formula & space group & system & method & result & observed \\
\hline
N$_2$SiZn & R$\bar{3}$m & - & GGA-PBEsol & a 2.821 angstrom; c 14.90 angstrom; density 5.893 g/cc; mean nearest-neighbor separation 1.986 angstrom; shortest center-to-vertex distance in the Si coordination polyhedron 1.916 angstrom; distance from Si to its farthest first-shell neighbor 1.916 angstrom & - \\
Ti2WCuAl8 & Amm2 & Si substituting for Al (next to 6 Al, 2 Cu, 2 Ti and 2 W), 1 in 24 & r2SCAN meta-GGA & a 7.979 angstrom; unit-cell edge length b 3.856 angstrom; c 11.75 angstrom; average bond length at the dopant site (12 nearest neighbors) 2.758 angstrom; volume change per atom -0.481 % & - \\
cesium mercury thallium chloride (CsHgTlCl$_6$) & P312 & - & HSE06 hybrid DFT & a 6.911 angstrom; c 7.765 angstrom; density 3.881 g/cc; mean nearest-neighbor separation 2.715 angstrom & - \\
BaAu2AlGa & Pmm2 & - & r2SCAN meta-GGA & a 4.632 angstrom; unit-cell edge length b 4.634 angstrom; c 10.58 angstrom; density 9.182 g/cc; mean nearest-neighbor separation 2.818 angstrom; shortest center-to-vertex distance in the Au coordination polyhedron 2.624 angstrom & - \\
ordered In$_{0.875}$Al$_{0.125}$As & I$\bar{4}$m2 & indium-site cadmium (Cd$_{\mathrm{In}}$) (site 2 of 2), sublattice concentration 1/14 & r2SCAN meta-GGA & a 8.534 angstrom; c 12.16 angstrom; average bond length at the dopant site (4 nearest neighbors) 2.615 angstrom; volume change per atom -0.113 % & - \\
zinc-blende GaN & F-43m & - & OFR2 & a 4.509 angstrom & a = 4.51 Å (cubic) \\
Ta-Mo compound Ta$_3$Mo$_2$ & I4/mmm & - & r2SCAN meta-GGA & a 3.229 angstrom; c 16.21 angstrom & - \\
β-BaCu$_2$S$_2$ & - & -0.75% [110] uniaxial strain & r2SCAN meta-GGA & a 3.881 angstrom; c 12.65 angstrom; density 5.726 g/cc; mean nearest-neighbor separation 2.561 angstrom; shortest center-to-vertex distance in the Ba coordination polyhedron 3.253 angstrom; distance from Ba to its farthest first-shell neighbor 3.279 angstrom & unstrained BaCu2S2 (I4/mmm): a = 3.91 Å \\
Sr-Pt-Cu compound SrPtCu$_4$ & P$\bar{6}$m2 & - & r2SCAN meta-GGA & a 5.238 angstrom; c 4.099 angstrom; density 9.152 g/cc; mean nearest-neighbor separation 2.614 angstrom & - \\
zirconium tantalum silicide (Zr$_3$TaSi$_2$) & Fmm2 & - & r2SCAN meta-GGA & a 5.241 angstrom; unit-cell edge length b 9.054 angstrom; c 9.287 angstrom & - \\
Hf2O & Pnnm & Se substituting for O, 1 in 8 & r2SCAN meta-GGA & a 5.171 angstrom; unit-cell edge length b 5.798 angstrom; c 3.203 angstrom; average bond length at the dopant site (6 nearest neighbors) 2.503 angstrom; volume change per atom 5.030 % & - \\
lanthanum palladium phosphide (La$_2$Pd$_4$P$_3$) & I$\bar{4}$m2 & - & r2SCAN meta-GGA & a 4.192 angstrom; c 19.37 angstrom; density 7.771 g/cc; mean nearest-neighbor separation 2.571 angstrom; shortest interatomic contact 2.337 angstrom & - \\
1T-CNb$_2$S$_2$ & P$\bar{3}$m1 & - & r²SCAN+D3(BJ) & a 3.272 angstrom; c 8.569 angstrom; density 5.476 g/cc; mean nearest-neighbor separation 2.334 angstrom; shortest center-to-vertex distance in the C coordination polyhedron 2.232 angstrom; distance from C to its farthest first-shell neighbor 2.232 angstrom & a = 3.269, c = 8.547 Å (diffraction) \\
MnP-type GeRh & - & - & GGA-PBEsol & a 5.672 angstrom; unit-cell edge length b 3.257 angstrom; c 6.455 angstrom; density 9.775 g/cc; mean nearest-neighbor separation 2.463 angstrom; shortest interatomic contact 2.463 angstrom & a = 5.704, b = 3.215, c = 6.504 Å (orthorhombic MnP-type, Pnma setting, single crystal X-ray diffraction, on the paper's own axes), density = 9.7 g/cm³ (calculated from X-ray cell) \\
Cu$_2$HgS$_4$Si & Pmn2$_1$ & - & HSE06 hybrid DFT & a 7.634 angstrom; unit-cell edge length b 6.512 angstrom; c 6.289 angstrom; density 5.142 g/cc; mean nearest-neighbor separation 2.235 angstrom; average bond length from S to its 4 closest atoms 2.343 angstrom & a = 7.592, b = 6.484, c = 6.269 Å (cell quoted from ICSD entry 627928, on the paper's own axes), density = 5.2271 g/cm³ (orthorhombic, X-ray density) \\
RbMgSbI6 & P312 & - & r2SCAN meta-GGA & a 7.685 angstrom; c 8.150 angstrom; density 3.956 g/cc; mean nearest-neighbor separation 3.030 angstrom & - \\